Calculated properties

crystal & space group & system & functional & remark & result & experiment \\
\hline
LuPdZn & P-62m & - & r²SCAN & - & reflectivity at 450 nm 49 %; reflectivity at 550 nm 57 %; reflectivity at 633 nm 66 %; reflectivity at 650 nm 66 % & - \\
monoclinic Cu2SiS3 & Cc & holes & HSE06 + SOC & - & S at carrier concentration 1e+18 cm⁻³ and T = 900 K 767 μV K⁻¹; S at carrier concentration 1e+19 cm⁻³ and T = 900 K 569 μV K⁻¹; S at carrier concentration 1e+20 cm⁻³ and T = 900 K 372 μV K⁻¹; S at carrier concentration 1e+21 cm⁻³ and T = 900 K 186 μV K⁻¹ & - \\
KBiSnCl6 & P42nm & - & r²SCAN+rVV10 & - & mean atomic volume 32.3 Å³/atom & - \\
monoclinic Mg$_2$HgTe$_3$ & Cc, no. 9 & point defect H$_{\mathrm{i}}$ & r²SCAN+rVV10 with HSE06 band edges & - & (1+/1-) CTL above the VBM 1.17 eV; (1+/1-) CTL below the CBM 0.90 eV & - \\
monoclinic ScVO$_4$ & P2$_1$/c, no. 14 & - & r²SCAN & has imaginary modes; without LO-TO splitting & top zone-centre optical mode 807 cm⁻¹ & ScVO4 (I41/a): highest zone-centre phonon = 826.1 cm⁻¹ (powder, Raman) \\
orthorhombic TaPd$_2$Ge$_3$ & Pmc2$_1$, no. 26 & - & r²SCAN & - & formation energy from the elements -0.35 eV/atom & - \\
trigonal Sn$_2$SSe$_3$ & P$\bar{3}$m1, no. 164 & lattice fixed to that of Pt$_2$SSe$_3$ & r²SCAN+rVV10 & - & lowest zone-centre optic mode frequency (negative when imaginary) 66.13 cm⁻¹ & - \\
HfO2 & Pca21 & vacancy of Hf next to a vacancy of O & HSE & v_Hf(-4) may not be converged; v_Hf can rearrange into a lower defect & binding energy of the complex (energy cost of separating the pair) for (v$_{\mathrm{Hf}}$–v$_{\mathrm{O}}$)$^{2-}$ from v$_{\mathrm{Hf}}^{4-}$ + v$_{\mathrm{O}}^{2+}$ 3.22 eV; binding energy of the complex (energy cost of separating the pair) for (v$_{\mathrm{Hf}}$–v$_{\mathrm{O}}$)$^{3-}$ from v$_{\mathrm{Hf}}^{4-}$ + v$_{\mathrm{O}}^{1+}$ 1.82 eV & - \\
monoclinic ZrO$_2$ & - & v$_{\mathrm{O}}$-Si$_{\mathrm{Zr}}$ complex & r²SCAN & - & binding energy of the complex (energy cost of separating the pair) for (Si$_{\mathrm{Zr}}$–v$_{\mathrm{O}}$)$^{2+}$ from Si$_{\mathrm{Zr}}^{0}$ + v$_{\mathrm{O}}^{2+}$ 1.14 eV; binding energy of the complex (energy cost of separating the pair) for (Si$_{\mathrm{Zr}}$–v$_{\mathrm{O}}$)$^{0}$ from Si$_{\mathrm{Zr}}^{0}$ + v$_{\mathrm{O}}^{0}$ 0.69 eV; binding energy of the complex (energy cost of separating the pair) for (Si$_{\mathrm{Zr}}$–v$_{\mathrm{O}}$)$^{1-}$ from Si$_{\mathrm{Zr}}^{1-}$ + v$_{\mathrm{O}}^{0}$ 0.94 eV & - \\
triclinic CsMnSeBr$_6$ & P1, no. 1 & - & r²SCAN+U+rVV10 & - & mean atomic volume 33.6 Å³/atom & - \\
Ag32Sn7MoSe32 & Cm & - & r²SCAN+rVV10 & - & volumetric mass density 6.59 g/cm^3; energy relative to competing phases 53 meV/atom; cohesive energy per atom 3.22 eV/atom & - \\
trigonal BaMg$_5$As$_4$ & P$\bar{3}$m1, no. 164 & - & r²SCAN & - & per-axis rms displacement of Ba atoms from equilibrium at 0 K 0.039 Å; per-axis rms displacement of Mg atoms from equilibrium at 0 K 0.062 Å; per-axis rms displacement of As atoms from equilibrium at 0 K 0.043 Å & - \\
monoclinic Sr$_2$CoSbO$_6$ & C2/m, no. 12 & (111) surface, terminated by 2 O, with O beneath & r²SCAN+U & - & energy of filled surface states above the top of the valence band 0.36 eV; half the trace of the surface stress tensor (tensile positive) 0.1 N/m & - \\
rhombohedral SnSb$_3$ & R$\bar{3}$m, no. 166 & - & r²SCAN & - & mean atomic volume 30.9 Å³/atom & - \\
beta-Si$_3$N$_4$ & P6$_3$/m, no. 176 & O$_{\mathrm{i}}$-B$_{\mathrm{Si}}$ complex & PBE0 & the host may rearrange around B_Si–O_i(-3); B_Si–O_i can rearrange into a lower defect; the host may rearrange around O_i(-2) & binding energy of the complex (energy cost of separating the pair) for (B$_{\mathrm{Si}}$–O$_{\mathrm{i}}$)$^{3-}$ from B$_{\mathrm{Si}}^{1-}$ + O$_{\mathrm{i}}^{2-}$ -0.50 eV & - \\
monoclinic LiNb$_3$O$_8$ & P2$_1$/c, no. 14 & - & GGA-PBE & - & formation energy from the elements -2.63 eV/atom & - \\